First-principles data

compound & space group & case & measured & method & remark & result \\
\hline
LaMgAuZn₂ & Imm2 & - & - & r2SCAN & - & reflectance at 450 nm 50 %; reflectance at 550 nm 65 %; reflectance at 633 nm 64 %; reflectance at 650 nm 65 % \\
Sr₂GeSe₄ & Ama2 & electrons in the conduction band & - & r²SCAN + SOC & - & thermoelectric power (TEP) at 600 K with doping of 1e+18 per cubic centimetre -487 uV/K; thermoelectric power (TEP) at 600 K with doping of 1e+19 per cubic centimetre -292 uV/K; thermoelectric power (TEP) at 600 K with doping of 1e+20 per cubic centimetre -121 uV/K \\
TlGdW₂O₈ & C2/c & - & - & r2SCAN & - & conduction-band density-of-states effective mass 3.8 m0; effective density of states in the conduction band at 300 K 1.9e+20 per cm³; spacing of the two lowest conduction bands in the spin channel of the CBM 0.16 eV; hole mass 1.6 m0; valence-band density-of-states effective mass 1.5 m0; effective density of states at the valence band edge at 300 K 4.7e+19 per cm³ \\
Y₂HfSi₂ & P4/mbm & - & - & r2SCAN & - & cohesive energy with SOC 5.42 eV atom⁻¹ \\
interface of AlP with In₀.₀₆₂₅Al₀.₃₇₅Ga₀.₅₆₂₅As₀.₁₈₇₅P₀.₈₁₂₅, coherently strained to (001)-oriented AlP₀.₇₅Sb₀.₂₅ & - & - & - & HSE06 + SOC & - & conduction band offset of In₀.₀₆₂₅Al₀.₃₇₅Ga₀.₅₆₂₅As₀.₁₈₇₅P₀.₈₁₂₅ with respect to AlP 0.401 eV; valence band offset of AlP with respect to In₀.₀₆₂₅Al₀.₃₇₅Ga₀.₅₆₂₅As₀.₁₈₇₅P₀.₈₁₂₅ -0.448 eV; theoretical energy gap of AlP 1.908 eV; theoretical energy gap of In₀.₀₆₂₅Al₀.₃₇₅Ga₀.₅₆₂₅As₀.₁₈₇₅P₀.₈₁₂₅ 1.861 eV \\
Hf₂RhIrAs₂ & Pm & - & - & r²SCAN with HSE06 band edges & - & p-type limit of E_F − E_V -0.53 eV; depth of the n-type pinning level below E_C -0.87 eV \\
TbNiIn & P-62m & - & - & r2SCAN & - & average interband ε₂ between 800 and 2500 nm 27 \\
beta-iron tetraphosphide(001) slab & - & P termination above P and Fe, from the bulk band edges & - & r2SCAN & - & conduction band minimum below the vacuum level 4.8 eV \\
largely disordered AlBa electrode on amorphous HfO₂ & - & - & - & r²SCAN with HSE06 band edges & a learned potential made the glass; doubtful & hole injection barrier 4.655 eV \\
Ca₂PbI₆ & C2/m & - & - & vdW-DF2 & - & softest optical mode frequency at q = 0 (negative if unstable) 23.35 cm⁻¹ \\
tungsten(IV) sulfide & P-6m2 & pressurized to 4.5 GPa & WS2 (R3m) at ambient pressure: volume 17.74 Å³/atom (diffraction) & HSE06+D3 & - & volume per atom 18 Å^3/atom \\
Ba₂MnSe₂F₂ & P-4m2 & - & - & r2SCAN & - & maximum sphere-projected spin moment 4.25 μB \\
ordered GaP₀.₇₅As₀.₂₅ & R-3m & - & - & SCAN+rVV10 & - & electronic density of states near the Fermi level (within about 0.2 eV) 0.439 states/eV per atom \\
Ca₅Cu₂N₄ & P4/ncc & - & - & r2SCAN & - & theoretical smallest direct gap 0.54 eV \\
Sr₃TeS₂ & P-3m1 & p-type conduction & - & HSE06 + SOC & - & thermoelectric power (TEP) at 900 K with doping of 1e+18 per cubic centimetre 592 uV/K; thermoelectric power (TEP) at 900 K with doping of 1e+19 per cubic centimetre 394 uV/K; thermoelectric power (TEP) at 900 K with doping of 1e+20 per cubic centimetre 202 uV/K; thermoelectric power (TEP) at 900 K with doping of 1e+21 per cubic centimetre 75 uV/K \\
CaPAsO6 & P312 & - & - & r2SCAN & - & formation energy from the elements -2.3 eV atom⁻¹ \\
Ba₂AgAuIn & Imm2 & - & - & r2SCAN & - & electronic density of states near the Fermi level (within about 0.2 eV) 0.651 states/eV per atom \\
BaPd₂P₂ & P4/mmm & - & - & r2SCAN & - & superconducting transition temperature for μ* = 0.10 0.17 K; superconducting transition temperature for μ* = 0.16 0.00 K \\
Li₃NbS₂Se₂ & Cmm2 & under biaxial strain of -1.6% in the (100) plane & - & AM05 & - & theoretical bandgap 2.5 eV \\
Zr3NbRh2 & P4/mmm & - & - & r2SCAN & - & volume-normalised absorption cross-section of a small spherical particle in water over 400–700 nm 16 μm²/μm³; volume-normalised absorption cross-section of a small spherical particle in water over 700–1350 nm 3.9 μm²/μm³ \\
ordered SrTe₀.₈Se₀.₂ & I4/mmm & 600 K & - & r²SCAN+rVV10 & - & lattice thermal conductivity along the a axis within a single 100 nm grain 2.6 W/mK; phonon thermal conductivity in the b direction inside one 100 nm grain 2.6 W/mK; intragrain lattice thermal conductivity along c for a grain size of 100 nm 1.7 W/mK \\
NbV₂O₆ & Pc & - & - & r²SCAN+U & - & theoretical density 5.02 g cm⁻³ \\
ordered Cd₀.₈Zn₀.₂S₀.₂Te₀.₈ & R3m & - & - & PBEsol & - & theoretical bandgap 0.3 eV \\
Li₂CeAgBi₂ & P-3m1 & - & - & r2SCAN & - & volume per atom 24 Å^3/atom \\
Zr₂CoRu & P4/mmm & - & - & r2SCAN & - & CIELAB lightness L* 76; a* coordinate in CIELAB color space -1; b* (CIELAB color) -2; chroma in the CIE L*a*b* colour space 2 \\
HfCu₂ & P6/mmm & - & - & HSE06 & - & volume per atom 15 Å^3/atom \\
Sc₆AsSe₃ & P2₁/m & - & - & r2SCAN & - & principal component of the electric field gradient at the arsenic site -6.65 ×10²¹ V/m²; EFG asymmetry parameter η at the As site 0.67; magnitude of e²qQ/h at the As site 50.0 MHz; highest As NQR frequency 26.8 MHz \\
Cs₅CoSO₂ & P4/mmm & - & - & r2SCAN & - & maximum local spin moment 1.859 μB \\
Ba3Ag3InTe6 & Cmc21 & - & - & r²SCAN + SOC & - & spin-orbit-induced spin splitting in the valence band 0.00 meV; linear-in-k valence-band spin-splitting parameter 0.14 eV Å; conduction-band spin splitting 0.00 meV; spin-splitting parameter α of the conduction band 0.24 eV Å \\
Ca₃LaRhO₆ & R-3c & electrons in the conduction band & - & HSE06 + SOC & - & thermoelectric power (TEP) at 300 K with doping of 1e+18 per cubic centimetre -778 uV/K; thermoelectric power (TEP) at 300 K with doping of 1e+19 per cubic centimetre -580 uV/K; thermoelectric power (TEP) at 300 K with doping of 1e+20 per cubic centimetre -382 uV/K; thermoelectric power (TEP) at 300 K with doping of 1e+21 per cubic centimetre -185 uV/K \\
FeVSbO₆ & P4₂nm & - & - & r²SCAN+U and HSE06 & - & static dielectric constant κ 34 \\
KBa₂O₆Br & R-3 & using the KBa₂O₆I cell parameters & - & HSE06+BSE & - & binding energy of the lowest zero-momentum exciton 1.798 eV \\